HSE run on Ga2GeN4Zn [I-42m] finished: theoretical smallest valence-to-conduction band gap at the same k-point = 2.991 eV; vs observed: Ga2GeN4Zn (alloy, P63mc): band gap = 3.02 eV
r²SCAN run on intermetallic Hf3Zr3CoAl2 [P-62m] finished: Hf-5d N(E_F) per eV per Hf atom = 1.01, Zr-4d N(E_F) per eV per Zr atom = 1.41, Co-3d N(E_F) per eV per Co atom = 0.69, Al-3p N(E_F) per eV per Al atom = 0.41
r2SCAN+rVV10 with HSE06 band edges run on GeS3Sn [P2_1/c], iron replacing germanium (FeGe) (remark: further charges may be stable) finished: number of unpaired electrons (q = -1) = 5, number of unpaired electrons (q = -2) = 4
HSE06 + SOC run on BaO6PV [P2_1/c], valence-band holes finished: S at carrier concentration 1e+18 cm⁻³ and T = 600 K = 749 uV/K, S at carrier concentration 1e+19 cm⁻³ and T = 600 K = 551 uV/K, S at carrier concentration 1e+20 cm⁻³ and T = 600 K = 354 uV/K, S at carrier concentration 1e+21 cm⁻³ and T = 600 K = 165 uV/K
PBEsol+DMFT run on anti-CdI2-type OTi2 [P-3m1], uniaxial [0001] strain of -0.5% finished: theoretical band gap = 0.00 eV
r²SCAN run on CsKS (cesium potassium sulfide) [P4/nmm] finished: volume = 36.1 A^3/atom
r2SCAN+rVV10 run on C14H15O22S4Sc3 [P-1] finished: elastic constant C44 = 33.6 GPa, elastic constant C55 = 13.1 GPa, elastic constant C66 = 16.5 GPa, elastic constant C14 = -4.7 GPa, elastic constant C15 = 6.6 GPa, elastic constant C16 = -4.0 GPa
r²SCAN run on AuSc3N2 (gold scandium nitride) [P6_3/mmc] finished: volume = 14.3 A^3/atom
vdW-DF-cx run on intermetallic LaIr3Zn2 [P6/mmm] finished: theoretical band gap = 0.00 eV
r²SCAN run on α-O7Si2Y2 finished: root-mean-square displacement of Y along one axis at 298 K = 0.074 Å, root-mean-square displacement of Si along one axis at 298 K = 0.064 Å, root-mean-square displacement of O along one axis at 298 K = 0.085 Å
Boltzmann equation in r2SCAN+rVV10 run on CdCu2GeSe3Te [Cm] finished: r2SCAN BTE coherent share of κ_lat at 300 K = 2.69 %, κ_L,max/κ_L,min at 300 K (r2SCAN, BTE) = 1.22, lattice contribution to the thermal conductivity along the least conducting axis at 300 K, calculated by solving the BTE with the r²SCAN functional = 3.30 W/mK, r2SCAN Boltzmann-equation mean phonon linewidth relative to frequency at 300 K = 3.24 %, direction-averaged lattice thermal conductivity κ_L at 300 K from dispersion-corrected r2SCAN = 3.7 W/mK
HISS+SOC run on intermetallic Sr4AuZn3 [Pmm2], -3% biaxial strain parallel to (001) finished: theoretical band gap = 0.00 eV
r²SCAN run on delta1-MoN finished: dω/dP of the highest-frequency phonon = 2.5 cm-1/GPa, Grüneisen parameter of the highest-frequency mode = 1.82, minimum mode Grüneisen parameter for frequencies at or above 50 cm-1 = 1.82, volumetric elastic modulus = 367 GPa; vs observed: MoN (δ, hexagonal): bulk modulus = 345 GPa
r2SCAN+rVV10 run on C10H4Cl4O2 [I4_1/a] finished: distance to the convex hull = 520 meV atom⁻¹, energy of cohesion = 4.81 eV per atom, volumetric mass density = 1.71 g/cm3
optPBE-vdW run on COSe [R3m] finished: lowest ω_opt(Γ) (< 0 if imaginary) = 81.85 cm⁻¹
HSE run on NaLi2Rh3O6 (sodium lithium rhodium oxide) [C2/m] finished: theoretical lowest direct bandgap = 3.27 eV, bandgap calculated with spin–orbit coupling (SOC) = 3.21 eV
r²SCAN run on Zr5NiSb3 (zirconium nickel antimonide) [P6_3/mcm] finished: volumetric mass density = 7.85 g/cm3, decomposition energy (negative if stable) = -38 meV atom⁻¹, energy of cohesion = 5.31 eV per atom, DOS at the Fermi level = 0.68 per eV per atom
r²SCAN run on Ac6UO12 (actinium uranium oxide) [R-3] finished: U 5f PDOS per atom integrated over occupied states = 2.4, DOS-weighted average of E − E_VBM over occupied U 5f states = -1.80 eV, O 2p PDOS per atom integrated over occupied states = 4.7, DOS-weighted average of E − E_VBM over occupied O 2p states = -1.46 eV
r²SCAN run on GaBF4 [I-42m] finished: volume = 15.3 A^3/atom
GGA-PBEsol run on AgCaAsS4 [I-4] finished: lowest ω_opt(Γ) (< 0 if imaginary) = 51.06 cm⁻¹, mean high-frequency relative permittivity = 6.588, direction-averaged n(0) = 2.567, birefringence (n_e − n_o) = -0.290
r²SCAN run on intermetallic Hf3MnFe8 [R3m] finished: EFG tensor eigenvalue V_zz for Mn = 0.00 ×10²¹ V/m²
r2SCAN+rVV10 run on Ge4S3Se [P-1] (remark: without LO-TO splitting) finished: highest-frequency Γ mode without LO–TO splitting = 324 cm⁻¹
r²SCAN run on Ca2Rh5B4 (calcium rhodium boride) [Fmmm] finished: resistivity at 300 K with current parallel to a = 45 micro-ohm cm, resistivity ρ_b at T = 300 K = 45 micro-ohm cm, ρ_c(300 K) = 42 micro-ohm cm
r2SCAN+rVV10 run on CaMg5Sb4 [P-3m1] finished: phonon cut-off frequency ν_max = 300 cm⁻¹, zone-center wavenumber ν_LO of the highest longitudinal mode = 268 cm⁻¹, DOS-weighted average phonon frequency ω_av = 157 cm⁻¹, Θ_D from the first moment of the phonon DOS = 302 K, widest phononic band gap = 0 cm⁻¹, ZPVE = 29.3 meV atom⁻¹